Calculated properties

Formula; Symmetry; Method; Remark; Result; experiment
LiCo2FeS4; I-4; r²SCAN; -; "largest atomic moment 3.43 μB; magnetisation 0.08 T; lead of parallel spins over the best other order -316 meV per magnetic atom"; -
BeCoSiO4; I2_12_12_1; r2SCAN+U; -; "largest atomic moment 2.52 μB; magnetisation 0.00 T; lead of parallel spins over the best other order -1 meV per magnetic atom"; -
Fe2BeSi; P4/nmm; r²SCAN; -; "largest atomic moment 2.16 μB; magnetisation 0.54 T; size of the spin polarisation at Fermi level 25 %"; -
Sr2MnSnO6; R-3; r²SCAN; -; "largest atomic moment 2.49 μB; magnetisation 0.00 T; lead of parallel spins over the best other order -4 meV per magnetic atom"; -
VO(OH); Pmn21; r2SCAN+D4; -; "largest atomic moment 1.54 μB; magnetisation 0.72 T; size of the spin polarisation at Fermi level 100 %; lead of parallel spins over the best other order 22 meV per magnetic atom"; -
MnRhIr; P4/mmm; r²SCAN; -; "largest atomic moment 3.53 μB; magnetisation 0.00 T; size of the spin polarisation at Fermi level 0.0 %; lead of parallel spins over the best other order -377 meV per magnetic atom"; -
CrZnSbTe; P3m1; r²SCAN; the magnetic order is undecided; "largest atomic moment 3.41 μB; magnetisation 0.37 T; size of the spin polarisation at Fermi level 62 %; lead of parallel spins over the best other order 2 meV per magnetic atom"; -
K3CoO2(O2); Pmma; r2SCAN+U; -; "largest atomic moment 2.30 μB; magnetisation 0.30 T; size of the spin polarisation at Fermi level 100 %; lead of parallel spins over the best other order 25 meV per magnetic atom"; -
KFeTi2Se4; R-3m; r²SCAN; -; "largest atomic moment 3.14 μB; magnetisation 0.07 T; size of the spin polarisation at Fermi level 100 %"; -
YFeGe2; Cmcm; r²SCAN; the magnetic order is undecided; "largest atomic moment 2.72 μB; magnetisation 0.42 T; size of the spin polarisation at Fermi level 34 %; lead of parallel spins over the best other order 1 meV per magnetic atom"; -
LiPd2F5; C222_1; r²SCAN; -; "largest atomic moment 1.38 μB; magnetisation 0.00 T; lead of parallel spins over the best other order -78.6 meV per magnetic atom"; -
U4NiSi3; I4/mcm; r²SCAN; -; "largest atomic moment 1.52 μB; magnetisation 0.00 T; size of the spin polarisation at Fermi level 0.0 %; lead of parallel spins over the best other order -14 meV per magnetic atom"; -
USb; R-3m; r2SCAN+rVV10; -; "largest atomic moment 2.62 μB; magnetisation 0.55 T; size of the spin polarisation at Fermi level 41 %; lead of parallel spins over the best other order 28 meV per magnetic atom"; USb (Fm-3m): ordered moment = 2.85 μB (for U)
LiCrTcO4; Pc; r2SCAN+U; -; "largest atomic moment 2.38 μB; magnetisation 0.00 T; lead of parallel spins over the best other order -99.5 meV per magnetic atom"; -
KLiN2; P42/mmc; GGA-PBE; -; "largest atomic moment 0.07 μB; magnetisation 0.06 T; size of the spin polarisation at Fermi level 9 %; lead of parallel spins over the best other order 1 meV per magnetic atom"; -
Mn2CdP2; P-3m1; r²SCAN; -; "largest atomic moment 3.79 μB; magnetisation 0.00 T; lead of parallel spins over the best other order -378.8 meV per magnetic atom"; -
Be3Mn4As2Te4; P-4m2; r2SCAN+rVV10; -; "largest atomic moment 3.93 μB; magnetisation 0.00 T; lead of parallel spins over the best other order -475.3 meV per magnetic atom"; -
Y2Os2Al2B; I4/mmm; r²SCAN; -; "largest atomic moment 0.08 μB; magnetisation 0.06 T; size of the spin polarisation at Fermi level 20 %; lead of parallel spins over the best other order 23 meV per magnetic atom"; -
PrThSbTe; F-43m; r2SCAN+rVV10; 4f moments left out; "largest atomic moment 0.40 μB; magnetisation 0.00 T; lead of parallel spins over the best other order -23 meV per magnetic atom"; -
EuLu3Al4; I4/mmm; GGA-PBE; -; "largest atomic moment 6.72 μB; magnetisation 0.00 T; size of the spin polarisation at Fermi level 0.0 %; lead of parallel spins over the best other order -16 meV per magnetic atom"; -
(ClO2)IrF6; Pmmn; r2SCAN+rVV10; the magnetic order is undecided; "largest atomic moment 0.91 μB; magnetisation 0.00 T; lead of parallel spins over the best other order -1 meV per magnetic atom"; -
RbCuVS4; I-4; r²SCAN; -; "largest atomic moment 0.12 μB; magnetisation 0.03 T; size of the spin polarisation at Fermi level 7 %; lead of parallel spins over the best other order 4.2 meV per magnetic atom"; -
Lu2Co3Si5; P4/mnc; GGA-PBEsol; the magnetic order is undecided; "largest atomic moment 0.09 μB; magnetisation 0.01 T; size of the spin polarisation at Fermi level 8 %; lead of parallel spins over the best other order 0.0 meV per magnetic atom"; -
FeVO3; R3c; r2SCAN+U; -; "largest atomic moment 3.86 μB; magnetisation 0.00 T; lead of parallel spins over the best other order -165.3 meV per magnetic atom"; FeVO3 (phase not stated): saturation moment per atom = 0.03 μB (4.2 K, at 11 kG, weak net moment, vibrating coil magnetometer)